Calculated properties

crystal & space group & system & method & remark & result & observed \\
\hline
HfRhPtZn & I-4m2, no. 119 & neutral antisite platinum on the zinc sublattice, 32-atom host supercell, chemical potentials taken from the elemental phases & MS-B86bl & doubtful: it includes the strain energy of another functional's geometry & E_f -0.17 eV & - \\
Eu3As2S8 & R-3c, no. 167 & - & r2SCAN+rVV10 & - & cell volume per atom 25.0 Å^3/atom & volume 26.34 Å³/atom (293 K, diffraction) \\
(110) chalcopyrite CdSiAs2 surface & I-42d, no. 122 & against: TiO2 & HSE06, with the vacuum from r2SCAN+rVV10 & - & surface ionization energy (HSE06) 5.30 eV; surface electron affinity χ calculated with HSE06 3.79 eV & CdSiAs2 (chalcopyrite, I-42d): surface electron affinity 3.85 eV \\
74ZnO–15MgO–11ZrO2 glass (mol%) & - & - & r2SCAN+rVV10 & a learned potential made the glass & harmonic specific heat at 100 K 0.237 J g⁻¹ K⁻¹; harmonic specific heat at 150 K 0.344 J g⁻¹ K⁻¹; harmonic specific heat at 200 K 0.425 J g⁻¹ K⁻¹; harmonic specific heat at 250 K 0.483 J g⁻¹ K⁻¹; harmonic specific heat at 300 K 0.524 J g⁻¹ K⁻¹; harmonic specific heat at 400 K 0.574 J g⁻¹ K⁻¹ & - \\